As measured, Ba2MnTeO6 (Fm-3m) has a volume of 13.91 Å³/atom (diffraction). According to r2SCAN+U, Ba2MnTeO6 in Fm-3m has a mean atomic volume of 13.9 Å^3/atom.
At the HSE12s level, CuIn3N2S2 in P-4m2, #115 shows a mean atomic volume of 18.1 Å^3/atom.